First-principles data

rock-salt PbSe (Fm-3m), neutral Pb vacancy, Pb-rich
functional: r2SCAN+rVV10
defect formation energy: 1.99 eV

CaBi2O4 (Fdd2)
functional: r2SCAN meta-GGA
mean atomic volume: 16.5 Å³/atom

Ba(PF6)F (P-1), holes
functional: r2SCAN with spin–orbit coupling
S at carrier concentration 1e+18 cm⁻³ and T = 900 K: 769 μV/K
S at carrier concentration 1e+19 cm⁻³ and T = 900 K: 571 μV/K
S at carrier concentration 1e+20 cm⁻³ and T = 900 K: 372 μV/K
S at carrier concentration 1e+21 cm⁻³ and T = 900 K: 170 μV/K

YRh2Bi2 (Pmmn), (010) surface, 7.1 Å film
functional: r2SCAN meta-GGA
average nearest-neighbor distance: 2.804 Å
film thickness measured between the outermost atomic centers: 5.004 Å
shortest interatomic distance d_min: 2.666 Å

triclinic C4H14N2O10Te2V2 (No. 2)
functional: r2SCAN+U+rVV10
K0: 27 GPa

orthorhombic Hf4CuGa3 (No. 25)
functional: r2SCAN meta-GGA
K0: 134 GPa

monoclinic BeCdHgSe3 (No. 8)
functional: DFT (PBEsol)
remark: without LO-TO splitting
top zone-centre optical mode: 488 cm⁻¹

Na2PdO3 (C2/m)
functional: r2SCAN meta-GGA
average vibrational frequency of the sodium atoms: 237 cm⁻¹
average vibrational frequency of the palladium atoms: 252 cm⁻¹
average vibrational frequency of the oxygen atoms: 441 cm⁻¹

monoclinic NiRhTe4 (No. 12)
functional: r2SCAN+rVV10
remark: metallic, and in good metals electrons carry most of the heat
ratio of bulk to shear moduli (K/G): 2.07
longitudinal sound velocity vL: 3.37 km/s
transverse acoustic velocity: 1.83 km/s
average sound velocity: 2.04 km/s
Debye temperature θD: 212 K
κL,min: 0.48 W/mK

hexagonal ordered Mg0.5Zn0.5Au (No. 194)
functional: r2SCAN meta-GGA
N_5d(EF) of Au in states/(eV·Au atom): 0.056
N_3d(EF) of Zn in states/(eV·Zn atom): 0.006

Ba2AlSiP (P21/m)
functional: r2SCAN+rVV10
zz component of the P electric-field-gradient tensor in its principal axis system: -3.52 ×10²¹ V/m²
ηQ(P): 0.30

orthorhombic Bi2O2(SO3) (No. 39)
functional: HSE06 hybrid DFT
calculated band-gap energy: 3.95 eV

Sr3CrSn2O9 (C2/m)
functional: r2SCAN+U
E above hull: 53 meV atom⁻¹
mass density: 6.10 g/cm3
formation energy per atom including spin-orbit coupling: -2.546 eV/atom

In2SnI2Cl2 (Immm)
functional: HSE06 hybrid DFT
calculated band-gap energy: 1.87 eV

tetragonal SrMgRhSn2 (No. 129)
functional: r2SCAN meta-GGA
zz component of the Sr electric-field-gradient tensor in its principal axis system: 3.67 ×10²¹ V/m²
ηQ(Sr): 0.00
magnitude of CQ(Sr): 27.1 MHz
highest Sr NQR frequency: 4.52 MHz
zz component of the Mg electric-field-gradient tensor in its principal axis system: -0.48 ×10²¹ V/m²
ηQ(Mg): 0.00

millerite (nickel(II) sulfide) (No. 160)
functional: HSEsol
spin moment at the Ni site: 1.11 μ_B
experimental value: NiS (NiAs type, P63/mmc): ordered moment 1.7 μB (for Ni, low-temperature phase, approximate)

monoclinic Bi2TeSI2 (No. 6)
functional: r2SCAN+rVV10
E above hull: 30 meV atom⁻¹
crystal binding energy relative to isolated atoms: 2.69 eV/atom
mass density: 6.27 g/cm3
formation energy per atom including spin-orbit coupling: -0.332 eV/atom

tetragonal NbPt6In (No. 123)
functional: r2SCAN meta-GGA
mean atomic volume: 15.9 Å³/atom

monoclinic scandium aluminate (No. 12)
functional: r2SCAN meta-GGA
E_form: -3.55 eV/atom

rhombohedral V2AuC (No. 166)
functional: r2SCAN meta-GGA
remark: metallic, and in good metals electrons carry most of the heat
Wiedemann–Franz estimate of κe at T = 300 K: 39 W/mK
ratio of bulk to shear moduli (K/G): 1.98
longitudinal sound velocity vL: 5.70 km/s
transverse acoustic velocity: 3.14 km/s
average sound velocity: 3.49 km/s
Debye temperature θD: 449 K
κL,min: 1.2 W/mK

monoclinic LaAuSO2 (No. 4), (001)-plane biaxial strain: -3.6%
functional: DFT (PBEsol)
lowest zone-center optical phonon frequency (negative if imaginary): 41.66 cm⁻¹

monoclinic InV3O9 (No. 15)
functional: r2SCAN meta-GGA
O 2p orbital occupancy per atom: 4.8
occupied O 2p band center relative to the valence band maximum: -1.91 eV

chalcopyrite silver indium selenide (No. 122), geometry optimized at the r²SCAN+rVV10 level
functional: r2SCAN0
calculated minimum direct energy gap: 1.79 eV
experimental value: band gap 1.2 eV (powder, optical band gap)

orthorhombic SrZnInAl2 (No. 44)
functional: HSE06 hybrid DFT
lowest zone-center optical phonon frequency (negative if imaginary): 86.70 cm⁻¹